{"compound": "marcasite-type RuSb2", "space_group": "Pnnm", "method": "r2SCAN0", "lattice parameter a [Å]": 5.916, "b-axis length [Å]": 6.663, "unit cell dimension c [Å]": 3.179, "observed": "a = 5.951, b = 6.674, c = 3.179 Å (diffraction, on the paper's own axes)"}
{"compound": "Pd4In3Al", "space_group": "P4/mmm", "method": "r2SCAN meta-GGA", "remark": "metallic, and in good metals electrons carry most of the heat", "bulk modulus divided by modulus of rigidity": 3.36, "longitudinal wave velocity [km/s]": 4.44, "sound velocity v_T (shear mode) [km/s]": 2.05, "average sound velocity [km/s]": 2.31, "Debye temperature θ_D [K]": 269, "κ_L,min [W/mK]": 0.73}
{"compound": "Na5CuO4", "space_group": "C2/m", "method": "HSE12s", "calculated E_gap [eV]": 2.80}
{"compound": "UAs2", "space_group": "Pnma", "method": "r2SCAN meta-GGA", "ΔH_f [eV per atom]": -0.85, "observed": "UAs2 (P4/nmm): formation enthalpy = -251 kJ/mol (298 K)"}
{"compound": "RbAg3S2", "space_group": "C2/m", "system": "Cd on Ag's site, site 4i at 0.4 0 0.35, in the growth that favours it most", "method": "r2SCAN with HSE06 band edges", "formation energy in the +1 charge state with the Fermi level at the valence band maximum [eV]": -0.19, "formation energy in the 0 charge state with the Fermi level at the valence band maximum [eV]": 0.93, "formation energy in the -1 charge state with the Fermi level at the valence band maximum [eV]": 2.59}
{"compound": "La2YAs3", "space_group": "P-3m1", "method": "r2SCAN+rVV10", "volume per atom [Å^3/atom]": 27.7}
{"compound": "MoPd4Pt3", "space_group": "Pmmn", "method": "r2SCAN meta-GGA", "resistivity–mean free path product along the worst axis [×10⁻¹⁶ Ω m²]": 16.3}
{"compound": "BaPtSb", "space_group": "P63/mmc", "method": "r2SCAN+rVV10", "D(E_F) with spin-orbit interaction [per eV per atom]": 0.86}
{"compound": "monoclinic W18O49", "method": "r2SCAN+U", "density of electronic states at ε_F [per eV per atom]": 0.093}
{"compound": "MgIn3Te4", "space_group": "Pm-3m", "method": "r2SCAN meta-GGA", "calculated density [g/cc]": 6.21, "energy relative to competing phases [meV atom⁻¹]": 106, "atomization energy per atom [eV per atom]": 2.77, "electronic DOS g(E_F) [per eV per atom]": 0.39}
{"compound": "Sr2NiTeO6", "space_group": "I4/m", "method": "HSE06 hybrid DFT", "magnitude of the largest Ni magnetic moment within atomic spheres [μB]": 1.73}
{"compound": "Ca(O2)Cl2", "space_group": "C2/m", "method": "HSE06 hybrid DFT", "calculated E_gap [eV]": 5.05}
{"compound": "AgAl2S3I", "space_group": "Cm", "method": "r2SCAN meta-GGA", "calculated E_gap [eV]": 2.39}
{"compound": "MgSb2Se4", "space_group": "C2/m", "system": "electrons as charge carriers", "method": "HSE06 + SOC", "Seebeck coefficient α for a doping density of 1e+18/cm³ at 600 K [uV/K]": -451, "Seebeck coefficient α for a doping density of 1e+19/cm³ at 600 K [uV/K]": -260, "Seebeck coefficient α for a doping density of 1e+20/cm³ at 600 K [uV/K]": -118}
{"compound": "Ba3Sc(CO3)F7", "space_group": "Cmcm", "method": "r2SCAN meta-GGA", "occupation n_2p per O atom": 4.8, "mean energy of the filled oxygen 2p states measured from the valence band edge [eV]": -2.38, "occupation n_2p per F atom": 5.8, "mean energy of the filled fluorine 2p states measured from the valence band edge [eV]": -2.65}
{"compound": "Hf3PdSb7", "space_group": "Pnma", "method": "r2SCAN meta-GGA", "occupation n_5p per Sb atom": 3.4, "occupied Sb 5p band center relative to the Fermi level [eV]": -3.30}